DFT results

ZrNiPt2 (space group I4/mmm); r2SCAN meta-GGA; volume: 15 Å^3/atom
In2AlGaO6 (indium aluminum gallium oxide) (space group R3, rhombohedral); MACE-MPA-0 (machine-learned potential); volume: 11 Å^3/atom
NiOs2O6 (nickel osmium oxide) (space group R3, rhombohedral); r2SCAN+U; volume: 11 Å^3/atom
delta-titanium dihydride (space group Fm-3m, cubic), pressure: 2 GPa; PET-OMAD-S (machine-learned potential); volume: 7 Å^3/atom; vs experimental value: TiH2 (Fm-3m) at ambient pressure: volume = 7.42 Å³/atom (diffraction)